Simulation summary

| Compound | Space group | System | Theory | Remark | Theoretical band gap [eV] | lab value |
|---|---|---|---|---|---|---|
| Rb2HoGaI6 | R-3 | - | r2SCAN+rVV10 | 4f levels left out | 2.89 | - |
| stannite HgCu2SiTe4 | I-42m, no. 121 | +1% biaxial strain in the (110) plane | HSE06 | - | 0.75 | - |
| alpha-GaPO4 | P3_121, no. 152 | - | GW (G0W0@r2SCAN) | - | 8.31 | band gap 7.1 eV |
| Ta5S8 | C2/m, no. 12 | at 4.5 GPa | r2SCAN+D3(BJ) | - | 0.00 | - |
| Li2CuVS3Se | Cm | - | HSE06 | - | 2.30 | - |
| Zn2PtGe | P6_3/mmc, no. 194 | +3% biaxial strain in the (0001) plane | LDA | - | 0.00 | - |
| WPbS2Se2 | P-3m1, no. 164 | - | HSE06 | - | 0.00 | - |
| Al(OH)3 | P212121 | - | HSE06 | - | 7.90 | - |
| ordered Cs1.5Li1.5P | R-3m, no. 166 | on the lattice of Cs3Li3As2 | evGW@r2SCAN | - | 2.47 | - |
| Au3CuI4 | P-43m, no. 215 | - | B3LYP | - | 1.36 | - |
| rock-salt GaP | Fm-3m | (001) surface, 5.1 Å film | PBEsol+D3(BJ) | - | 0.00 | bulk GaP (phase not stated): band gap 2.3 eV (indirect, approximate) |
| BaSiS3 | C2/m | on the lattice of BaSiSe3 | PBEsol | - | 2.78 | - |